Calculated properties

When a film with its surfaces parallel to the (010) planes of Se3Sn2Sr (about 11 Å thick (on the ordered crystal's own axes), with S for the outermost Se) is calculated with DFT-HSE06, the theoretical band gap is 1.42 eV. When ordered Ge1.5Si1.5C (Pmm2, #25) (at 6 GPa) is calculated with GFN1-xTB (tight binding), the theoretical band gap is 0.19 eV. We ran DFT-HSE06 on Ba4Bi2S (C2/m, #12) and found that its theoretical band gap is 0.77 eV. We ran optB86b-vdW on C18H10Cl2N2O4 (P21/c, #14) (at 1.5 GPa) and found that its theoretical band gap is 0.00 eV. When I-Cu2WS4 (I-42m) is calculated with r2SCAN+D4, the theoretical band gap is 1.65 eV. In experiments on it, the band gap is 2.1 eV (powder, diffuse reflectance). When ordered Ni2Ge0.5Si0.5 (P4/mmm, #123) is calculated with DFT-HSE06, the theoretical band gap is 0.00 eV. When Al4B3N8Sc (P3m1, #156) is calculated with r2SCAN-L, the theoretical band gap is 0.00 eV. When AlClS (R3m, #160) is calculated with HSE06+D3, the theoretical band gap is 4.89 eV.